monoclinic MgSO<sub>4</sub>·H<sub>2</sub>O in C2/c, C<sub>O</sub> center, Wyckoff site 8f, x = 0.03, y = 0.3, z = 0.1, optimal growth conditions for forming this defect | r2SCAN with HSE06 band edges | ΔH<sub>f</sub> (E<sub>F</sub> = E<sub>VBM</sub> + E<sub>g</sub>/2): 5.12 eV
Au(001)/Al<sub>2</sub>O<sub>3</sub>(01−12) (corundum structure) | r2SCAN+rVV10 with HSE06 band edges | Schottky barrier height for electrons: 4.54 eV [experiment: Au on Al2O3 (amorphous): Schottky barrier for electrons 4.1 eV (ALD film on (100) Si, not crystallized, internal photoemission)]
orthorhombic SrLaAg<sub>10</sub> in Pmmm | r2SCAN | principal component of the electric field gradient at the strontium site: 5.10 ×10²¹ V/m² | η of the EFG at Sr: 0.13 | magnitude of the Sr quadrupole coupling constant: 37.6 MHz | highest ν<sub>NQR</sub>(Sr): 6.26 MHz | principal component of the electric field gradient at the lanthanum site: 8.20 ×10²¹ V/m² | η of the EFG at La: 0.12
triclinic C<sub>20</sub>H<sub>28</sub>Cd<sub>3</sub>N<sub>2</sub>O<sub>20</sub> in P-1 | r2SCAN+rVV10 | n-type DOS effective mass: 5.8 m_0 | conduction band effective density of states N<sub>c</sub> at room temperature: 3.5e+20 cm^-3 | ΔE to next CB: 0.05 eV | hole effective mass m<sub>p</sub>*: 8.9 m_0 | density-of-states mass m<sub>d</sub>* for holes: 8.3 m_0 | N<sub>v</sub> at room temperature: 6e+20 cm^-3
cubic beryllium nitride in Pn-3m | r2SCAN | cell volume per atom: 6.7 Å3/atom [experiment: Be3N2 (Ia-3): volume 6.75 Å³/atom (diffraction)]
tetragonal Y<sub>2</sub>CoNi in P4/mmm | LDA (VWN) | magnetization M: 0.09 μ_B/atom
Cd4SnTe5 in Immm | LDA | electronic DOS in a window of about ±0.2 eV centered on the Fermi energy: 0.187 states/eV per atom
orthorhombic Pd<sub>5</sub>AuZn<sub>6</sub> in Cmmm | r2SCAN | Pd 4d contribution to N(E<sub>F</sub>) in states per eV per Pd atom: 0.13 | Au 5d contribution to N(E<sub>F</sub>) in states per eV per Au atom: 0.053 | Zn 3d contribution to N(E<sub>F</sub>) in states per eV per Zn atom: 0.006
hexagonal Pr<sub>5</sub>Co<sub>19</sub>B<sub>6</sub> in P6/mmm | r2SCAN+DMFT at 600 K with a fixed double counting | relative change in resistivity for a tenfold reduction in the assumed scattering rate: 25 % | paramagnetic DMFT electronic thermal conductivity at 600 K: 13.8 W m⁻¹ K⁻¹
monoclinic SrCdInBr<sub>5</sub> in C2/c | r2SCAN+rVV10 | 4d orbital population per Cd atom (occupied states): 10 | occupied Cd 4d band center relative to the valence band maximum: -7.78 eV | 5s orbital population per In atom (occupied states): 2.0 | occupied In 5s band center relative to the valence band maximum: -2.00 eV | 5p orbital population per In atom (occupied states): 0.8 | 4p orbital population per Br atom (occupied states): 5.6
Cr<sub>3</sub>Si–AlGaSb<sub>2</sub>(001) interface | r2SCAN with HSE06 band edges (remark: this method failed a lab check: a barrier's change between two contacts on one III–V crystal; this method failed a lab check: a barrier's change between two nitrides or other such compounds on Si or Ge) | Schottky barrier height for electrons: 0.11 eV | Schottky barrier height for holes: 0.74 eV
cubic Pt<sub>2</sub>ZrSn in Fm-3m | r2SCAN | formation enthalpy: -0.81 eV/atom
rhombohedral Sn<sub>3</sub>Sb<sub>8</sub> in R-3m | r2SCAN+rVV10 | cell volume per atom: 29.7 Å3/atom
trigonal ZrNbGeC in P-3m1 | r2SCAN | 4d orbital population per Zr atom (occupied states): 3.0 | E<sub>F</sub>-referenced center of mass of the occupied Zr 4d partial DOS: -2.87 eV | 4d orbital population per Nb atom (occupied states): 4.1 | E<sub>F</sub>-referenced center of mass of the occupied Nb 4d partial DOS: -3.18 eV | 4s orbital population per Ge atom (occupied states): 1.4 | E<sub>F</sub>-referenced center of mass of the occupied Ge 4s partial DOS: -8.72 eV
tetragonal SrV<sub>4</sub>O<sub>9</sub> in P4/n | r2SCAN+U | coefficient of thermal expansion (CTE) in the a direction at room temperature: 2.3 ppm/°C | coefficient of linear thermal expansion (CLTE) parallel to b at room temperature: 2.3 ppm/°C | c-axis CTE at room temperature: 34.0 ppm/°C
orthorhombic Pd<sub>3</sub>Au<sub>4</sub>Zn<sub>4</sub> in Immm | r2SCAN | formation enthalpy: -0.36 eV/atom
orthorhombic ZnIn<sub>3</sub> in Pnma | r2SCAN | 3d orbital population per Zn atom (occupied states): 10 | E<sub>F</sub>-referenced center of mass of the occupied Zn 3d partial DOS: -7.71 eV | 5s orbital population per In atom (occupied states): 1.3 | E<sub>F</sub>-referenced center of mass of the occupied In 5s partial DOS: -4.94 eV | 5p orbital population per In atom (occupied states): 2.0 | E<sub>F</sub>-referenced center of mass of the occupied In 5p partial DOS: -3.47 eV
trigonal SnMo<sub>2</sub>Se<sub>8</sub> in P-3m1 | r2SCAN+D3(BJ) | electronic DOS in a window of about ±0.4 eV centered on the Fermi energy: 0.533 states/eV per atom
monoclinic zirconia, Ge<sub>Zr</sub>-Ge<sub>Zr</sub> pair | PBE0 | (+/0) CTL above the VBM: 1.11 eV | (0/2-) CTL above the VBM: 4.09 eV | (2-/4-) CTL above the VBM: 4.50 eV
HZO in Pc, Al<sub>Hf</sub>-Y<sub>Hf</sub> pair, ordered alloy structure | HSE06 (remark: the host may rearrange around Al_Hf–Y_Hf(0)) | pair binding energy (positive means attraction) for Al<sub>Hf</sub>[0] + Y<sub>Hf</sub>[0] → (Al<sub>Hf</sub>-Y<sub>Hf</sub>)[0]: 1.34 eV
tetragonal RuRh<sub>2</sub>Al<sub>3</sub> in P4/mmm | PBEsol | electronic DOS in a window of about ±0.4 eV centered on the Fermi energy: 0.312 states/eV per atom
rutile SnO2 in P42/mnm, Zn on Sn's site next to a vacancy of O | PBE0 | (+/0) CTL above the VBM: 1.08 eV
trigonal Ge<sub>3</sub>S<sub>5</sub>Te in P31m | mTASK | average electron effective mass: 0.37 m_0
trigonal Ga<sub>2</sub>AlNAs<sub>2</sub> in P3m1 | r2SCAN+D4 | electronic DOS in a window of about ±0.4 eV centered on the Fermi energy: 0.079 states/eV per atom
orthorhombic Ca<sub>2</sub>SrCuO<sub>4</sub> in Cmmm | TPSS (remark: doubtful: it includes the strain energy of another functional's geometry) | formation enthalpy: -2.01 eV/atom
triclinic GaPSeS<sub>3</sub> in P1 | r2SCAN | principal component of the electric field gradient at the selenium site: 42.0 ×10²¹ V/m² | η of the EFG at Se: 0.97
tetragonal Sc<sub>4</sub>Si<sub>2</sub>N in I4/mmm | r2SCAN | 11 component of the elastic stiffness tensor in Voigt notation: 229 GPa | 12 component of the elastic stiffness tensor in Voigt notation: 38.3 GPa | 13 component of the elastic stiffness tensor in Voigt notation: 59.3 GPa | 33 component of the elastic stiffness tensor in Voigt notation: 197 GPa | 44 component of the elastic stiffness tensor in Voigt notation: 45.8 GPa | 66 component of the elastic stiffness tensor in Voigt notation: 74.8 GPa
Sr2Ag4GaSn3 in P-4m2 | r2SCAN | Sr 4d contribution to N(E<sub>F</sub>) in states per eV per Sr atom: 0.42 | Ag 4d contribution to N(E<sub>F</sub>) in states per eV per Ag atom: 0.081 | Ga 4s contribution to N(E<sub>F</sub>) in states per eV per Ga atom: 0.11 | Ga 4p contribution to N(E<sub>F</sub>) in states per eV per Ga atom: 0.52 | Sn 5s contribution to N(E<sub>F</sub>) in states per eV per Sn atom: 0.041 | Sn 5p contribution to N(E<sub>F</sub>) in states per eV per Sn atom: 0.66
triclinic C<sub>12</sub>H<sub>9</sub>NO<sub>3</sub>S<sub>2</sub> in P-1 | r2SCAN+rVV10 | C–H nearest-neighbor distance: 1.08 angstrom | C–N nearest-neighbor distance: 1.16 angstrom | C–O nearest-neighbor distance: 1.34 angstrom | shortest C–C bond length: 1.37 angstrom | C–S nearest-neighbor distance: 1.71 angstrom
orthorhombic SrLaAuS<sub>3</sub> in Cmcm, conduction electrons | HSE06+SOC | Seebeck coefficient α for a doping density of 1e+18/cm³ at room temperature: -356 μV K⁻¹ | Seebeck coefficient α for a doping density of 1e+19/cm³ at room temperature: -186 μV K⁻¹ | Seebeck coefficient α for a doping density of 1e+20/cm³ at room temperature: -108 μV K⁻¹ | Seebeck coefficient α for a doping density of 1e+21/cm³ at room temperature: -39 μV K⁻¹
Ca2GeF8 in C2/m, on the lattice of Sr2GeF8 | G0W0+BSE | E<sub>b</sub>^exc of the direct-exciton ground state: 2.393 eV | excitation energy of the lowest-lying bright excitonic state: 7.415 eV | refractive index at 589 nm including excitonic effects: 1.454
monoclinic Sr<sub>2</sub>InTaO<sub>6</sub> in C2/m, Co<sub>Ta</sub> center, at the defect's most favorable μ limit | r2SCAN with HSE06 band edges | E<sub>form</sub> at the VBM (q = -3): 9.80 eV | E<sub>form</sub> at the VBM (q = -4): 15.72 eV